{"formula": "tetragonal SrCoF4", "sg": "I4/mcm, tetragonal", "xc": "r²SCAN+U", "shortest Co–F distance [Å]": 1.97, "shortest Sr–F distance [Å]": 2.48}
{"formula": "Na2Ca4ZrNbSi4O17F", "sg": "P21", "xc": "r2SCAN", "electric field gradient Vzz at Zr [×10²¹ V/m²]": 4.27, "asymmetry parameter of the electric field gradient at Zr": 0.98, "absolute value of the nuclear quadrupole coupling constant of zirconium [MHz]": 18.2, "highest NQR transition frequency for Zr [MHz]": 4.82, "electric field gradient Vzz at Nb [×10²¹ V/m²]": -6.94, "asymmetry parameter of the electric field gradient at Nb": 0.49}
{"formula": "rhombohedral Bi6SeO12", "sg": "R-3, rhombohedral", "xc": "r2SCAN", "2p-projected electron count per O site in the occupied bands": 5.0, "DOS-weighted average of E − E_VBM over occupied O 2p states [eV]": -2.47}
{"formula": "monoclinic YbHf(PO4)2", "sg": "C2/m, monoclinic", "xc": "r2SCAN", "m*_DOS (electrons) [m0]": 1.2, "Nc at 300 K [per cm³]": 3.1e+19, "energy distance from the lowest conduction band to the next [eV]": 0.67, "energy separation between the two highest valence bands [eV]": 0.01}
{"formula": "orthorhombic ordered Ba0.5Ca0.5LaOF3", "sg": "Pmma, orthorhombic", "xc": "HSE06", "calculated energy band gap [eV]": 5.98}
{"formula": "monoclinic ZnCrP2O7", "sg": "P21/c, monoclinic", "xc": "r²SCAN+U", "electron effective mass [m0]": 18.00}
{"formula": "rhombohedral Ra2LaSbO6", "sg": "R-3, rhombohedral", "xc": "SOGGA", "static relative permittivity": 25.1}
{"formula": "(NO2)ClO4", "sg": "C2/c", "xc": "r²SCAN+rVV10", "electric field gradient Vzz at N [×10²¹ V/m²]": 0.34, "asymmetry parameter of the electric field gradient at N": 0.59, "absolute value of the nuclear quadrupole coupling constant of nitrogen [MHz]": 0.167, "highest NQR transition frequency for N [MHz]": 0.150, "electric field gradient Vzz at Cl [×10²¹ V/m²]": -0.79, "asymmetry parameter of the electric field gradient at Cl": 0.44}
{"formula": "rhombohedral Sr3In2O4Te2", "sg": "R-3m, rhombohedral", "case": "at 6 GPa", "xc": "rVV10", "density of states within about 0.4 eV of the Fermi energy [states/eV per atom]": 0.274}
{"formula": "triclinic MgFe11O18", "sg": "P1, triclinic", "xc": "r²SCAN+U", "average Bader volume of Mg [Å³]": 4.6, "average Bader volume of Fe [Å³]": 7.6, "average Bader volume of O [Å³]": 11.9}
{"formula": "hexagonal FeGa2Al6", "sg": "P-62m, hexagonal", "xc": "r2SCAN", "average energy of a set of vacancies [eV]": 0.71}
{"formula": "tetragonal Ba2Ag3ZnSn4", "sg": "P-4m2, tetragonal", "xc": "r2SCAN", "shortest Ag–Sn distance [Å]": 2.78, "shortest Zn–Sn distance [Å]": 2.80, "shortest Ba–Sn distance [Å]": 3.63}
{"formula": "cubic LiSr4B3N6", "sg": "Im-3m, cubic", "xc": "r2SCAN", "mean atomic volume [Å^3/atom]": 14.7, "experiment": "volume = 14.80 Å³/atom (diffraction)"}
{"formula": "trigonal Y2Pd4InSn", "sg": "P-3m1, trigonal", "xc": "r2SCAN", "λ at the reflectance dip [nm]": 520, "R at the reflectance dip [%]": 32}
{"formula": "monoclinic Pd2GaSb", "sg": "P21/m, monoclinic", "case": "spin-restricted", "xc": "r2SCAN", "E_f [eV per atom]": -0.49}
{"formula": "trigonal Zr6C2N", "sg": "P-31m, trigonal", "xc": "r2SCAN", "inverse volume compressibility [GPa]": 131}